## PtAu$_{3}$ (C2/m, monoclinic)
r²SCAN results
a-axis lattice constant: 9.505 angstrom
length of lattice vector b: 2.940 angstrom
calculated density: 19.31 g/cm3
⟨d$_{NN}$⟩: 2.845 angstrom
cell angle beta (conventional cell): 100.8 degrees
distance from platinum to the closest atom in its first coordination shell: 2.841 angstrom

## Co$_{9}$B$_{2}$Ge$_{4}$ (I$\bar{4}$2m, tetragonal)
r²SCAN results
a-axis lattice constant: 8.666 angstrom
c-axis length: 4.270 angstrom

## brownmillerite-type dicalcium aluminate, W on the Al site ($\mathrm{W_{Al}}$) (4-fold site), sublattice concentration 1/8
HSE results
a-axis lattice constant: 14.75 angstrom
length of lattice vector b: 5.314 angstrom
c-axis length: 5.290 angstrom
average bond length at the dopant site (4 nearest neighbors): 1.923 angstrom
change in cell volume per atom: 2.115 %

## EuGe2-type barium disilicide, uniaxial [11$\bar{2}$0] strain of -1.6%
r²SCAN results
a-axis lattice constant: 4.057 angstrom
c-axis length: 5.395 angstrom
calculated density: 4.224 g/cm3
⟨d$_{NN}$⟩: 2.719 angstrom
distance from barium to the closest atom in its first coordination shell: 3.309 angstrom
distance from barium to the furthest atom in its first coordination sphere: 3.316 angstrom
experimental value: BaSi2 (high-pressure form, EuGe2 type, P-3m1): a = 4.047, c = 5.33 Å (X-ray diffraction), density = 4.26 g/cm³

## CdSiO$_{3}$ (cadmium metasilicate) (P2$_{1}$/c, monoclinic)
LAK results
a-axis lattice constant: 7.022 angstrom
length of lattice vector b: 7.313 angstrom
c-axis length: 15.226 angstrom
unit-cell angle β: 94.84 degrees
experimental value: a = 6.946, b = 7.256, c = 15.07 Å (on the paper's own axes)

## La$_{2}$RuPd (Fm$\bar{3}$m, cubic)
r²SCAN results
a-axis lattice constant: 7.210 angstrom
calculated density: 8.600 g/cm3
⟨d$_{NN}$⟩: 3.122 angstrom
closest atom–atom distance: 3.122 angstrom

## HfTi4Te10 (P-3m1), Se substituting for Te (site 5 of 5), 1 in 30
r²SCAN+D3(BJ) results
a-axis lattice constant: 3.817 angstrom
c-axis length: 32.76 angstrom
average bond length at the dopant site (3 nearest neighbors): 2.556 angstrom
change in cell volume per atom: -0.600 %

## Cd$_{2}$ZnWO$_{6}$ (P2$_{1}$/c, monoclinic)
HSE results
a-axis lattice constant: 5.381 angstrom
length of lattice vector b: 5.510 angstrom
c-axis length: 9.482 angstrom
calculated density: 8.167 g/cm3
⟨d$_{NN}$⟩: 2.004 angstrom
cell angle beta (conventional cell): 124.5 degrees

## VZrCN (R$\bar{3}$m, rhombohedral), Ti on the vanadium site ($\mathrm{Ti_{V}}$), sublattice concentration 1/8
GGA-PBEsol results
a-axis lattice constant: 3.104 angstrom
c-axis length: 30.17 angstrom
average bond length at the dopant site (6 nearest neighbors): 2.148 angstrom
change in cell volume per atom: 0.890 %

## AgGa2S3I (Cm)
HSE results
a-axis lattice constant: 12.91 angstrom
length of lattice vector b: 3.757 angstrom
c-axis length: 7.334 angstrom
calculated density: 4.443 g/cm3
⟨d$_{NN}$⟩: 2.355 angstrom
cell angle beta (conventional cell): 98.76 degrees

## ScTaCoSi$_{2}$ (C2/m, monoclinic)
r²SCAN results
a-axis lattice constant: 9.501 angstrom
length of lattice vector b: 3.877 angstrom
c-axis length: 9.106 angstrom
calculated density: 7.704 g/cm3
⟨d$_{NN}$⟩: 2.402 angstrom
cell angle beta (conventional cell): 118.8 degrees

## B$_{3}$N$_{2}$P (I$\bar{4}$m2, tetragonal), (110)-plane biaxial strain: -1.5%
r²SCAN results
a-axis lattice constant: 2.773 angstrom
c-axis length: 11.69 angstrom
calculated density: 3.379 g/cm3
⟨d$_{NN}$⟩: 1.663 angstrom
distance from nitrogen to the closest atom in its first coordination shell: 1.623 angstrom
distance from nitrogen to the furthest atom in its first coordination sphere: 1.629 angstrom

## black orthorhombic cesium lead iodide
r²SCAN-L results
a-axis lattice constant: 9.102 angstrom
length of lattice vector b: 12.552 angstrom
c-axis length: 8.490 angstrom
experimental value: a = 8.864, b = 12.484, c = 8.578 Å (295 K, diffraction, on the paper's own axes)

## SnZn$_{4}$Se$_{5}$ (Imm2, orthorhombic)
r²SCAN results
a-axis lattice constant: 4.033 angstrom
length of lattice vector b: 21.72 angstrom
c-axis length: 5.736 angstrom
calculated density: 5.124 g/cm3
⟨d$_{NN}$⟩: 2.492 angstrom
distance from zinc to the closest atom in its first coordination shell: 2.432 angstrom

## Pt$_{6}$SiGe$_{3}$ (C2/m, monoclinic), uniaxial [100] strain of -0.8%
r²SCAN results
a-axis lattice constant: 12.20 angstrom
length of lattice vector b: 3.383 angstrom
c-axis length: 7.667 angstrom
calculated density: 14.87 g/cm3
⟨d$_{NN}$⟩: 2.556 angstrom
distance from germanium to the closest atom in its first coordination shell: 2.545 angstrom

## Bi$_{2}$Ge$_{3}$O$_{9}$ (P6$_{3}$/m, hexagonal)
optB88-vdW results
a-axis lattice constant: 7.009 angstrom
c-axis length: 10.003 angstrom
experimental value: a = 7.006, c = 9.786 Å (diffraction)